First-principles data

When Cl2 O1 Ru1 (Immm) is calculated with r2SCAN+rVV10, the constant-volume specific heat (Cv, 298 K) is 0.442 J g⁻¹ K⁻¹.

We ran r2SCAN meta-GGA on Co1 Cu3 Ga4 Y2 (P-4m2) and found that its logarithmic volume derivative of the magnetic moment is 0.87 and its K is 104 GPa.

We ran r2SCAN+rVV10 on Ac2 Pa1 S6 Tl2 (C2/m) and found that its saturation magnetization is 0.033 T.

When a Sn_Al center (site 3 of 4) in Al4 N1 P3 (Cm) (1 of 16 replaced) is calculated with r2SCAN meta-GGA, the substitutional energy is 2.5 eV.

We ran r2SCAN meta-GGA on B1 Co1 Ni1 (Fmmm) and found that its E_f is -0.2 eV atom⁻¹.

We ran r2SCAN+rVV10 on gallium(010)/boron phosphide (110) (remark: this method failed its lab check) and found that its work of separation (WoS) is 2.23 J/m², its W_ad (capped at 2γ_metal) is 2.23 J/m² and its θ_c is 47 deg.

When S5 Se1 Sn2 W1 (P3m1) is calculated with HSEsol, the calculated VBM–CBM gap is 0.0 eV.

We ran r2SCAN meta-GGA on Al1 Co2 Ir2 Zn1 Zr2 (P-4m2) and found that its Co-site V_zz is -0.56 ×10²¹ V/m², its EFG asymmetry parameter η at the Co site is 0.21, its abs(C_Q) for Co is 5.70 MHz, its highest-frequency Co NQR line is 1.22 MHz, its Zn-site V_zz is -0.27 ×10²¹ V/m² and its EFG asymmetry parameter η at the Zn site is 0.71.

We ran HSE06+D3 on C₇H₉NO₂S (P1) (2 GPa) and found that its average volume per atom is 9 Å3/atom. Experiment gives C7H9NO2S (P1) at ambient pressure a volume of 10.14 Å³/atom (295 K, diffraction).

When MnIr3 (I4/mmm) (spins up-up-down) is calculated with r2SCAN meta-GGA (remark: doubtful), the energy difference ΔE with respect to the FM-initialised solution is -93.77 meV per Mn atom.

When Sc2PtCu (Fm-3m) is calculated with r2SCAN meta-GGA, the λ_dip (reflectance) is 440 nm and the reflectance at the dip is 21 %.

We ran r2SCAN meta-GGA on Hg1 S2 Se2 Zn3 (Pmm2) and found that its frequency of the lowest Γ-point optical mode (negative values denote imaginary frequencies) is 25.54 cm⁻¹.